Ba2La2SbAs (Cmcm) by r²SCAN => energy of formation -1.08 eV/atom
TlEuMo2O8 (Pbcn) by r²SCAN => sizes of spin moments (with spin-orbit coupling, Eu) 5.91 μB, net spin moment (with spin-orbit coupling) 5.98 μB per formula unit
V12MoSn3 (Pmmm) by r²SCAN => net moment 0.00 μB/atom
triclinic Eu1 K1 Mo2 O8 (P-1), at 600 K by r²SCAN => lattice thermal conductivity (a) 1.2 W/(m K), lattice thermal conductivity (b) 1.2 W/(m K), lattice thermal conductivity (c) 0.86 W/(m K)
monoclinic Ag1 As1 Ba1 Se3 (C2/m) by r2SCAN+rVV10 => volume 27.9 Å³/atom
triclinic C16H12BrNO3 (P-1) by r2SCAN+rVV10 => volume 10.0 Å³/atom
orthorhombic Al2 In1 N3 (Cmc21) by r2SCAN shifted to the HSE06 gap => refractive index at long wavelengths 2.17, electronic permittivity 4.72, refractive index at 589 nm 2.24, birefringence at long wavelengths 0.027, birefringence at 589 nm 0.034, Abbe number 23
P-3m1 ZrTe2(0001) on I-42m Ag2BaGeS4(100) by r2SCAN+rVV10 (remark: this method failed a lab check: work of separation) => work of separation 0.26 J/m²
pyrite-type PtSb2 (Pa-3) by LDA => energy of formation -0.51 eV/atom; vs experimental value: formation enthalpy = -159.6 kJ/mol (powder, high-temperature direct synthesis calorimetry)
VPt6Al (P4/mmm) by r²SCAN => states at Fermi level with spin-orbit coupling 0.56 per eV per atom, cohesive energy with spin-orbit coupling 5.51 eV/atom
ErP (Fm-3m) by r²SCAN => permittivity at 633 nm (ε1) 7.6, permittivity at 633 nm (ε2) 10
monoclinic Al1 Li5 S4 (P21/m) by r²SCAN => mean electron mass 0.51 m_e
orthorhombic Cd1 La3 Sn2 Zn1 (Imm2) by AM05 => volume 28.6 Å³/atom
AuZn15 (P-6m2) by r²SCAN => interband ε2 (0.5 eV) 181, interband ε2 (0.75 eV) 44, interband ε2 (1 eV) 20, interband ε2 (1.25 eV) 23, interband ε2 (1.5 eV) 52, interband ε2 (2 eV) 46
tetragonal Fe1 Ge1 Mo1 O6 (P42nm), at 300 K by r2SCAN+U => frequency below which heat is carried (50%) 91 cm-1, frequency below which heat is carried (90%) 228 cm-1
tetragonal B1 Si1 W4 (P4/mcc) by r²SCAN => states at Fermi level with spin-orbit coupling 0.50 per eV per atom, cohesive energy with spin-orbit coupling 7.04 eV/atom
monoclinic As4 Ba2 Be2 Th1 (C2/m) by HSE06 => computed least direct gap 0.88 eV, computed band gap with spin-orbit coupling 0.59 eV, computed least direct gap with spin-orbit coupling 0.84 eV
monoclinic Cd1 Pb3 Sn2 Te6 (C2/m), at 1.5 GPa by MACE-MPA-0 (machine-learned potential) => volume 32.2 Å³/atom
tetragonal Fe2 Ge1 Mn1 N1 (I4/mcm), (100) surface plane, 7.7 Å film by r²SCAN (remark: not the ground state) => net moment 1.71 μB/atom
PaSc3Os4 (P4/mmm), (201) surface by r²SCAN => surface energy 2.26 J/m2
monoclinic Cl5 Fr2 Na3 (C2/m) by r²SCAN => mean electronic relative permittivity 2.464, long-wavelength refractive index (mean over directions) 1.570
RbNaSeO4 (P63) by r²SCAN => energy above hull 27 meV/atom, cohesive energy 3.74 eV/atom, density 3.16 g/cm³
trigonal Al1 Bi1 O6 Te1 (P-31c) by r²SCAN => mean phonon frequency (Bi) 93 cm-1, mean phonon frequency (Al) 414 cm-1, mean phonon frequency (Te) 262 cm-1, mean phonon frequency (O) 464 cm-1
orthorhombic Co1 La1 Ru1 (Imma) by r²SCAN => site moments (La) -0.15 μB, site moments (Co) 1.76 μB, site moments (Ru) 0.69 μB
monoclinic Li2 Nb4 O11 (C2/m) by HSE06 => computed least direct gap 4.28 eV, computed band gap with spin-orbit coupling 4.12 eV
orthorhombic Cd1 Na1 O4 P1 (Pnma) by r²SCAN => field gradient Vzz (Na) 1.25 ×10²¹ V/m², field gradient's asymmetry (Na) 0.84, quadrupole coupling size (Na) 3.15 MHz, highest NQR line (Na) 1.75 MHz, field gradient Vzz (Cd) 8.46 ×10²¹ V/m², field gradient's asymmetry (Cd) 0.06
CsHgAlCl6 (P312) by PET-OMat-S (machine-learned potential) => elastic constant C44 5.35 GPa, Poisson's ratio (Hill average) 0.358, longitudinal speed of sound in a polycrystal 2.636 km/s, transverse speed of sound in a polycrystal 1.241 km/s, elastic Debye temperature 129.2 K
trigonal F6 K2 Pd1 (P-3m1), Ag-on-Pd substitution, 1 in 6 by r2SCAN+rVV10 => substitution energy 3.09 eV
cubic Ag1 La1 Zn2 (Fm-3m), Sn-on-Zn substitution, 1 in 16 by r²SCAN => lattice constant a 6.953 Å, mean distance from the doped site to its 8 nearest neighbours 3.079 Å, change in volume per atom 1.619 %
orthorhombic Cu1 In5 Sc6 (Cmmm) by r²SCAN => plasma frequency 3.09 eV, rms Fermi velocity 4.02 ×10⁵ m/s, resistivity times mean free path 23.6 ×10⁻¹⁶ Ω m², lowest plasma frequency 2.49 eV, highest plasma frequency 3.45 eV, resistivity times mean free path along best axis 20.5 ×10⁻¹⁶ Ω m²
MnNi2Ga2 (P-3m1) by r²SCAN => width of hyperbolic range 0.00 eV, mean interband ε2 from 800 to 2500 nm 23
Pd5SbAs (P4/mmm), (100) surface, ending in half a plane of Pd2Sb over Pd3As by r²SCAN => surface energy 1.04 J/m2